compound, symmetry, case, functional, remark, result, measured
CaO2, Immm, -, r²SCAN shifted to the HSE06 gap, -, onset of direct absorption at 1 per μm 4.73 eV; calculated onset above band gap 0.60 eV; onset of direct absorption at 10 per μm 8.28 eV; direct absorption at 589 nm 0.00 per μm; efficiency of an ideal solar cell 0.5 μm thick by direct absorption 0.0 %, -
Ru2WGe, P4/mmm, -, r²SCAN+D3(BJ)-ATM+SOC, -, formation energy -0.1 eV per atom, -
8H-ZnS, P63mc, -, r2SCAN, -, hole mass (in the ab plane) 1.1 m_e; hole mass (along c) 1.3 m_e, "ZnS (wurtzite, P63mc): hole mass = 0.49 m_e (in the basal plane, top valence band (Γ9)), hole mass = 1.4 m_e (along c, top valence band (Γ9), approximate)"
chalcopyrite BeSiAs2, I-42d, Al on Be's site, HSE06, -, transition level above valence band (+1/0) 1.62 eV; transition level below conduction band (+1/0) 0.04 eV, -
SnHgPb2Te2Se2, P2/m, -, LDA, doubtful: it includes the strain energy of another functional's geometry, energy of mixing from Pb2HgSnTe4 and Pb2HgSnSe4 in the P2/m structure 6.391 meV/atom, -
VCrRhPt, I-4m2, -, r²SCAN+SOC, -, "orbital moments (spins along c, V) -0.005 μB; orbital moments (spins along a, V) -0.006 μB", -
CoLaSb2, P4/nmm, -, r2SCAN, -, "electrons per atom (filled shells, La 5d) 2.3; band centre from the Fermi level (filled shells, La 5d) -2.57 eV; electrons per atom (filled shells, La 4f) 0.2; band centre from the Fermi level (filled shells, La 4f) -1.50 eV; electrons per atom (filled shells, Co 3d) 7.9; band centre from the Fermi level (filled shells, Co 3d) -1.97 eV", -
Sr2Au4GaSn3, P-4m2, -, r2SCAN, -, density 9.54 g/cm³, -
CaPt3, R-3m, -, r2SCAN, -, colour CIELAB (L*) 84; colour CIELAB (a*) -2; colour CIELAB (b*) 6; colour CIELAB (C*) 6, -
IrMg5Y, Cmcm, -, r2SCAN, -, wavelength (dip in reflectance) 510 nm; reflectance (dip in reflectance) 59 %, -
Rb2Zn2AsP, P-6m2, "P vacancy, in the growth that favours it most", r²SCAN+rVV10 with HSE06 band edges, further charges may be stable, formation energy with Fermi level at valence band top (charge +3) 2.26 eV; formation energy with Fermi level at valence band top (charge +2) 1.66 eV; formation energy with Fermi level at valence band top (charge +1) 1.56 eV; formation energy with Fermi level at valence band top (charge -1) 4.15 eV, -
LaCN2Cl, P2_1/m, sulfur at the chlorine position, r²SCAN with HSE06 band edges, -, unpaired electrons (charge +1) 0.00; unpaired electrons (charge 0) 1; unpaired electrons (charge -1) 0.00, -
Ru2W5MoC2N2, C2, -, PET-OMat-S (machine-learned potential), -, volume 12 Å³ per atom, -
GaZn2Ir4Ti, P4/mmm, -, r2SCAN, -, "electrons per atom (filled shells, Ga 4s) 1.2; band centre from the Fermi level (filled shells, Ga 4s) -8.05 eV; electrons per atom (filled shells, Ga 4p) 2.6; band centre from the Fermi level (filled shells, Ga 4p) -4.74 eV", -
AuNi4Y, F-43m, -, r2SCAN, -, log moment slope with log volume 1.68; hydrostatic bulk modulus 159 GPa, -
Ag5PTe4Br2, Amm2, -, r²SCAN+rVV10, -, nearest neighbours (P–Te) 2.47 Å; nearest neighbours (Ag–Br) 2.74 Å; nearest neighbours (Ag–Te) 2.74 Å, -
vertical PtSe2/GaS heterostructure of monolayers, -, -, r²SCAN+rVV10, -, binding energy 13.2 meV/Å²; spacing 3.51 Å; interface dipole 0.0802 eV, -
SrSi2, P-3m1, -, r2SCAN, -, calculated band gap 0.0 eV, "SrSi2 (P4332): band gap = 0.04 eV (polycrystal, electrical transport)"
Zn4Cd4Se7Te, P3m1, +4.5% [11-20]/[0001] shear strain, HSE06, -, calculated smallest direct gap 0.739 eV; energy relative to the unstrained cell 2.792 meV/atom; shear stress 0.738 GPa, -
NbAlBa2O6, Fm-3m, -1.2% strain applied along the [111] axis, r2SCAN, without LO-TO splitting, highest zone-center phonon 769 cm⁻¹, -
B in place of Ge at the interface of GaAs on Ge(110), -, 1.46×10¹⁴ per cm², HSE06, -, "energy relative to the main interface site (in place of Ge, in the interior of Ge) -0.04 eV; energy relative to the main interface site (in place of Ge, in the second atomic layer of Ge) 0.00 eV", -
interstitial Cl at the PtSi(110)/Si0.5Ge0.5(111) interface, -, 2D concentration of 1.25×10¹⁴ atoms per cm², r2SCAN, the Fermi level reaches a band edge; a lone dopant may differ; an idealized interface; this method failed its lab check, shift of the electron barrier (doped less clean) -0.02 eV, -
Zr3Au2Zn4, C2/m, -, r2SCAN, -, formation energy -0.5 eV per atom, -
IrTe6Br3, R-3c, +1.5% strain applied along the [0001] axis, GLLB-SC, -, electron effective mass 0.39 electron masses, -
zinc blende AlAs, -, carbon–vacancy complex (C_As–v_As), r2SCAN, -, metastable transition level above valence band (+2/+1) 0.45 eV; metastable transition level above valence band (+1/0) 0.28 eV; metastable transition level above valence band (0/-1) 1.49 eV; metastable transition level above valence band (-1/-2) 1.54 eV, -
K2CsI3, P-3m1, -, PBEsol, -, volume 47 Å³ per atom, -
Au4Ca2Ba, Immm, -, r2SCAN, -, quadrupole coupling size (Ca) 0.608 MHz; highest NQR line (Ca) 0.124 MHz, -
Sc2RhZn, P4/mmm, "(110) surface, 4.6 Å film", r2SCAN, -, density of states within about 0.2 eV of the Fermi level 0.746 states/eV per atom, -
Al7Ag2La2Sr, C2/m, "neutral lanthanum on the silver site, 36-atom supercell", vdW-DF2, -, density of states within about 0.4 eV of the Fermi level 0.464 states/eV per atom, -
YMgInS4, Imma, at 600 K, r2SCAN, -, frequency below which heat is carried (50%) 40 cm-1; frequency below which heat is carried (90%) 109 cm-1, -
SnFeW, F-43m, -, r2SCAN, -, "electrons per atom (filled shells, Sn 5p) 3.0; band centre from the valence band top (filled shells, Sn 5p) -3.27 eV", -
NpNiKS3, Cmcm, -, r2SCAN, -, energy above hull 0.0 meV/atom; cohesive energy 4.62 eV/atom; density 5.04 g/cm³; formation energy with spin-orbit coupling -1.484 eV/atom, -